Simulation summary

Formula & Space group & experimental value & Method & Cell volume per atom [Å³ per atom] \\
\hline
Sn4S7Se & Pm & - & PET-MAD-S 1.6+D3(BJ) (machine-learned potential) & 23.3 \\
hafnium silicon selenide & P4/nmm & volume 18.27 Å³/atom (diffraction) & r²SCAN & 18.4 \\
BaNbS2 & P2/c & - & r²SCAN & 23.2 \\
chalcopyrite lithium indium telluride & - & - & PET-OMAD-S (machine-learned potential) & 32.4 \\
NaGeAsTe3 & P3m1 & - & r2SCAN+rVV10 & 27.7 \\
WIr & P4/mmm & WIr (Pmma): volume 14.78 Å³/atom (diffraction) & r²SCAN & 14.9 \\
Hg2OBr & C2/c & - & r2SCAN+D4 & 21.5 \\
NbCo2Al & P4/mmm & - & GGA-PBEsol & 12.4 \\